First-principles data

| compound | space group | observed | method | remark | highest zone-center phonon [cm-1] |
|---|---|---|---|---|---|
| cubic YCd | No. 221 | - | GGA-PBEsol | without LO-TO splitting | 129 |
| alpha-germanium selenide | No. 62 | GeSe (gamma, hexagonal layered, P63mc): highest zone-centre phonon = 269 cm⁻¹ (Raman spectroscopy) | r2SCAN+rVV10 | without LO-TO splitting | 236 |
| cubic LiHgAs | No. 216 | - | PET-OMat-S (machine-learned potential) | without LO-TO splitting | 210 |
| tetragonal TiMo2 | No. 139 | - | GGA-PBE | without LO-TO splitting | 258 |